Simulation summary

Crystal, Symmetry, Case, Method, Remark, Result, expt.
UReO6, P21/m, -, r²SCAN+rVV10, -, ΔEf -2.47 eV per atom, -
P63/mmc Ta2GaC(0001) grown on R-3 ZnSnF6(01-12), -, -, r²SCAN+rVV10, -, minimum atom–atom distance between film and substrate 1.92 Å; dipole potential step across the interface -0.623 eV, -
Pt3Si on a 6H-SiC(0001) substrate, -, -, r²SCAN with HSE06 band edges, this method failed its lab check, φBn 1.57 eV; φBp 1.34 eV, -
TlHgBr5, C2/c, -, r²SCAN+rVV10, -, hull distance 94 meV per atom; atomisation energy per atom 1.97 eV per atom; calculated density 5.53 g/cm³; E_form (SOC) -0.458 eV per atom, -
ordered CuAlTe0.5Se1.5, C2, "Se_Te center, in the growth that favours it most", r²SCAN with HSE06 band edges, -, "formation energy (charge 0, Fermi level at VBM) -0.05 eV; formation energy (charge -1, Fermi level at VBM) 2.66 eV; formation energy (charge -2, Fermi level at VBM) 4.56 eV", -
Sc3IrZn, Cmcm, -, r²SCAN, -, "unscreened plasma frequency 2.41 eV; vF,rms 3.22 ×10⁵ m/s; figure of merit ρ0λ 29.5 ×10⁻¹⁶ Ω m²; lowest plasma frequency ωp 1.60 eV; largest principal value of ωp 2.91 eV; resistivity × MFP along the best axis 21.0 ×10⁻¹⁶ Ω m²", -
ZnS, P3m1, at 2 GPa, Stillinger-Weber (force field), -, average volume per atom 19.3 Å3/atom, "ZnS (16-layer polytype, P63mc) at ambient pressure: volume 19.78 Å³/atom (diffraction)"
VMn2Co3Ge3, Ima2, (110) surface plane, r²SCAN, -, surface energy 1.82 J/m2, -
ordered In0.2Ga0.8P, I-4m2, on the lattice of InGa4As5, r²SCAN, -, lowest zone-center optical phonon frequency (negative if imaginary) 65.86 cm⁻¹, -
MgW2Ir3, P4/mmm, -, r²SCAN, -, W 5d electron count per atom (filled states) 4.9; barycentre of the filled part of the W 5d band referenced to the Fermi energy -3.28 eV; Ir 5d electron count per atom (filled states) 8.0; barycentre of the filled part of the Ir 5d band referenced to the Fermi energy -3.29 eV, -
"film of I-42d CuGaTe2(103) on I-42d CuInSe2(103), coincidence cell 2", -, -, r²SCAN+rVV10 with HSE06 band edges, not checked against measurements, valence band offset ΔEv (positive if lower in CuInSe2) 0.45 eV; conduction band offset ΔEc (positive if lower in CuInSe2) 0.91 eV, -
CaY3Si8, P-4m2, "V_Y[0] center (site 2 of 2), 48-atom cell, from the pure elements", HSE, doubtful: it includes the strain energy of another functional's geometry, formation enthalpy 3.23 eV, -